Calculated properties

According to r2SCAN, rhombohedral chromium(III) selenide has a magnetic moment of 1.2 μ_B/atom. At the HSE06 level, Mn2Zn2N [P4/mmm] (on the lattice of Mn2Cu2N) shows a magnetic moment of 1.3 μ_B/atom. According to r2SCAN+U, tetragonal Cu3AgO4 [P42/m, No. 84] has a magnetic moment of 0.0 μ_B/atom. According to r2SCAN+D3(BJ), rhombohedral FeCl2F6 [R-3, No. 148] has a magnetic moment of 0.2 μ_B/atom. According to r2SCAN, antiperovskite InNd3C (remark: 4f moments left out) has a magnetic moment of 0.0 μ_B/atom. According to r2SCAN, rhombohedral Ga2Fe7Y3 [R-3m, No. 166] has a magnetic moment of 1.1 μ_B/atom. According to LAK, orthorhombic AgCs2F4 [Cmce, No. 64] has a magnetic moment of 0.1 μ_B/atom. Experimentally, it has a saturation moment per atom of 0.1143 μB (K2NiF4-type layered perovskite, powder, 5 K, field-magnetization scan). At the r2SCAN level, hexagonal Ti2Ge [P-62m, No. 189] shows a magnetic moment of 0.0 μ_B/atom. According to r2SCAN, tetragonal MnY2Mg3 [P4/mmm, No. 123] (remark: doubtful: it relaxed to a cell whose proportions differ from the given one's by over 8%) has a magnetic moment of 0.6 μ_B/atom. According to r2SCAN+rVV10, orthorhombic PdFe2Sb6 [Pnnm, No. 58] has a magnetic moment of 0.0 μ_B/atom. According to r2SCAN, cubic PdCoSc2 [Fm-3m, No. 225] has a magnetic moment of 0.0 μ_B/atom. At the r2SCAN level, monoclinic PuCdPb2O6 [C2/m, No. 12] shows a magnetic moment of 0.0 μ_B/atom. According to r2SCAN+rVV10, orthorhombic ThNiRbS3 [Cmcm, No. 63] has a magnetic moment of 0.0 μ_B/atom. At the r2SCAN level, monoclinic NbAgO4 [P2/c, No. 13] shows a magnetic moment of 0.0 μ_B/atom. According to r2SCAN, monoclinic Sn2NpLi3Se6 [C2/m, No. 12] has a magnetic moment of 0.0 μ_B/atom. According to r2SCAN, La6AuN [R-3] has a magnetic moment of 0.2 μ_B/atom.